Simulation summary

C20H40Ag2N2O6S8 (P-1) by r2SCAN+rVV10 -> volume 9.5 Å3/atom
La2MgN2Cl2 (I4/mmm) by hybrid DFT (HSE06) -> calculated electronic band gap 1.52 eV
CsK2Fe3(P2O7)2Cl (P-1) by r2SCAN+U -> magnitude of e²qQ/h at the K site 2.44 MHz, highest-frequency K NQR line 1.37 MHz, principal component of the electric field gradient at the chlorine site 7.75 ×10²¹ V/m², ηQ(Cl) 0.20, magnitude of e²qQ/h at the Cl site 15.3 MHz, highest-frequency Cl NQR line 7.70 MHz
I4/mmm TiAl3 (112)/P-31m CaSb2O6 (10-11), lattice match 4 by r2SCAN+rVV10 -> shortest interatomic distance across the interface 1.87 Å, interface dipole (ID) -0.0772 eV
Sc6ZnBi2 (P-62m) by SevenNet-l3i5 (machine-learned potential) -> formation energy per atom -0.47 eV atom⁻¹
Pm-3m YZn(110) on C2/m TiO(201) by r2SCAN+rVV10 -> W_sep 2.43 J/m2, shortest interatomic distance across the interface 2.32 Å, contact potential difference 0.82 eV
NASICON-type LiTi2(PO4)3 by DFT (r2SCAN) -> ηQ(P) 0.11
LiMg2Pt5 (I4/mmm) by DFT (r2SCAN) -> C_abs/V of a small sphere in water (400–700 nm) 17 μm²/μm³, C_abs/V of a small sphere in water (700–1350 nm) 4.9 μm²/μm³
Cs6Fe2O5 (C2/m) by hybrid DFT (HSE06) -> calculated Eg^dir 3.03 eV
CePtZn (Pnma) by DFT (r2SCAN) -> mass per unit volume 10.77 g cm⁻³, decomposition energy ΔEd (compound minus competing phases) -47 meV per atom, atomization energy per atom 4.65 eV atom⁻¹, N(EF) 1.42 per eV per atom
ZnV2O6 (P-31m) by DFT (r2SCAN) -> volume 10.0 Å3/atom [experiment: ZnV2O6 (C2): volume = 11.07 Å³/atom (diffraction)]
V2S5 (P21/m) by r2SCAN+D3(BJ) -> unit-cell edge length a 7.506 Å, unit cell dimension b 4.465 Å, lattice parameter c 8.393 Å, mass per unit volume 3.098 g cm⁻³, mean distance to the closest neighbouring atom 2.150 Å, lattice angle β of the conventional cell 91.98 ° [experiment: V2S5 (phase not stated): density = 3 g/cm³ (specific gravity)]
(110)-oriented TmCr4Al8 surface (I4/mmm), top layer a half-occupied layer of Cr, then 2 Al by DFT (r2SCAN) (remark: 4f moments left out) -> sphere-integrated magnetic moment of the topmost chromium atoms 3.40 μ_B
MgZrNi2Sb2 (I-42d), for T = 600 K by DFT (r2SCAN) -> frequency below which phonons contribute 50% of κL in 100 nm grains 78 cm-1, frequency below which phonons contribute 90% of κL in 100 nm grains 148 cm-1
Sr3N2 (R-3), for T = 300 K by DFT (r2SCAN) -> 100 × F_cubic/F_harmonic at classical thermal displacements 18, % of heat-carrying phonon scattering from 4ph processes 5, percentage contribution of tunneling to thermal conductivity 8
MoNi4Pd (F-43m) by r2SCAN + spin-orbit coupling -> nickel orbital moment m_orb for S ∥ a 0.016 μ_B, palladium orbital moment m_orb for S ∥ a 0.003 μ_B